Calculated properties

a learned potential, on a structure that the potential relaxed and DFT didn't predicts that potassium bismuthate (KBiO3) (space group Cmcm, #63) has a mean atomic volume of the structure optimised with a machine-learned potential and not with DFT of 20.35 Å^3/atom, a ΔEf with both energy and relaxation from an ML potential instead of DFT of -0.687 eV per atom and a ΔE_MLIP vs. competing phases (MLIP-relaxed, not DFT-relaxed) of 575 meV atom⁻¹.

a learned potential, on a structure that the potential relaxed and DFT didn't predicts that LiCuSi (space group P63/mmc) has a mean atomic volume of the structure optimised with a machine-learned potential and not with DFT of 12.94 Å^3/atom, a ΔEf with both energy and relaxation from an ML potential instead of DFT of -0.114 eV per atom and a ΔE_MLIP vs. competing phases (MLIP-relaxed, not DFT-relaxed) of 82 meV atom⁻¹.

a learned potential, on a structure that the potential relaxed and DFT didn't predicts that Rh6Si2B (space group P-62m, #189) has a mean atomic volume of the structure optimised with a machine-learned potential and not with DFT of 12.26 Å^3/atom, a ΔEf with both energy and relaxation from an ML potential instead of DFT of -0.497 eV per atom and a ΔE_MLIP vs. competing phases (MLIP-relaxed, not DFT-relaxed) of 88 meV atom⁻¹.

a learned potential, on a structure that the potential relaxed and DFT didn't gives Li2Zr2NbN4 (space group R-3m) a mean atomic volume of the structure optimised with a machine-learned potential and not with DFT of 10.48 Å^3/atom, a ΔEf with both energy and relaxation from an ML potential instead of DFT of -1.373 eV per atom and a ΔE_MLIP vs. competing phases (MLIP-relaxed, not DFT-relaxed) of 36 meV atom⁻¹.

a learned potential, on a structure that the potential relaxed and DFT didn't predicts that RbScF4 (space group Cmcm, #63) has a mean atomic volume of the structure optimised with a machine-learned potential and not with DFT of 17.59 Å^3/atom, a ΔEf with both energy and relaxation from an ML potential instead of DFT of -3.892 eV per atom and a ΔE_MLIP vs. competing phases (MLIP-relaxed, not DFT-relaxed) of 17 meV atom⁻¹.

a learned potential, on a structure that the potential relaxed and DFT didn't predicts that FeSbO3 (space group Pcca, #54) has a mean atomic volume of the structure optimised with a machine-learned potential and not with DFT of 13.55 Å^3/atom, a ΔEf with both energy and relaxation from an ML potential instead of DFT of -1.557 eV per atom and a ΔE_MLIP vs. competing phases (MLIP-relaxed, not DFT-relaxed) of 63 meV atom⁻¹.

Experiment gives KAgF4 (I4/mcm) a volume of 16.17 Å³/atom (diffraction). a learned potential, on a structure that the potential relaxed and DFT didn't gives potassium tetrafluoroargentate(III) (KAgF4) (space group C2/m, #12) a mean atomic volume of the structure optimised with a machine-learned potential and not with DFT of 16.51 Å^3/atom, a ΔEf with both energy and relaxation from an ML potential instead of DFT of -1.742 eV per atom and a ΔE_MLIP vs. competing phases (MLIP-relaxed, not DFT-relaxed) of 20 meV atom⁻¹.

a learned potential, on a structure that the potential relaxed and DFT didn't predicts that WIrSi (space group Pnma, #62) has a mean atomic volume of the structure optimised with a machine-learned potential and not with DFT of 14.00 Å^3/atom, a ΔEf with both energy and relaxation from an ML potential instead of DFT of -0.368 eV per atom and a ΔE_MLIP vs. competing phases (MLIP-relaxed, not DFT-relaxed) of 81 meV atom⁻¹.

Experiment gives Nb2O5 (C2/c) a volume of 11.91 Å³/atom (diffraction). Experiment gives Nb2O5 (phase not stated) a formation enthalpy of -462.96 kcal/mol (298 K). a learned potential, on a structure that the potential relaxed and DFT didn't predicts that Nb2O5 (space group P1) has a mean atomic volume of the structure optimised with a machine-learned potential and not with DFT of 12.27 Å^3/atom, a ΔEf with both energy and relaxation from an ML potential instead of DFT of -2.835 eV per atom and a ΔE_MLIP vs. competing phases (MLIP-relaxed, not DFT-relaxed) of 22 meV atom⁻¹.

a learned potential, on a structure that the potential relaxed and DFT didn't predicts that LaZr3SnSb3 (space group Fmmm, #69) has a mean atomic volume of the structure optimised with a machine-learned potential and not with DFT of 25.17 Å^3/atom, a ΔEf with both energy and relaxation from an ML potential instead of DFT of -0.817 eV per atom and a ΔE_MLIP vs. competing phases (MLIP-relaxed, not DFT-relaxed) of 134 meV atom⁻¹.

a learned potential, on a structure that the potential relaxed and DFT didn't predicts that ZnPtTeO6 (space group P312) has a mean atomic volume of the structure optimised with a machine-learned potential and not with DFT of 10.35 Å^3/atom, a ΔEf with both energy and relaxation from an ML potential instead of DFT of -0.992 eV per atom and a ΔE_MLIP vs. competing phases (MLIP-relaxed, not DFT-relaxed) of 124 meV atom⁻¹.

a learned potential, on a structure that the potential relaxed and DFT didn't predicts that MoGa2Al (space group I4/mmm, #139) has a mean atomic volume of the structure optimised with a machine-learned potential and not with DFT of 14.83 Å^3/atom, a ΔEf with both energy and relaxation from an ML potential instead of DFT of -0.157 eV per atom and a ΔE_MLIP vs. competing phases (MLIP-relaxed, not DFT-relaxed) of 87 meV atom⁻¹.

a learned potential, on a structure that the potential relaxed and DFT didn't predicts that Ba3F4 (space group P-3m1, #164) has a mean atomic volume of the structure optimised with a machine-learned potential and not with DFT of 26.38 Å^3/atom, a ΔEf with both energy and relaxation from an ML potential instead of DFT of -3.486 eV per atom and a ΔE_MLIP vs. competing phases (MLIP-relaxed, not DFT-relaxed) of 115 meV atom⁻¹.

Experiment gives CaMnSi (P4/nmm) a volume of 20.81 Å³/atom (diffraction). a learned potential, on a structure that the potential relaxed and DFT didn't gives CaMnSi (space group P6_3/mmc, #194) a mean atomic volume of the structure optimised with a machine-learned potential and not with DFT of 21.68 Å^3/atom, a ΔEf with both energy and relaxation from an ML potential instead of DFT of -0.229 eV per atom and a ΔE_MLIP vs. competing phases (MLIP-relaxed, not DFT-relaxed) of 170 meV atom⁻¹.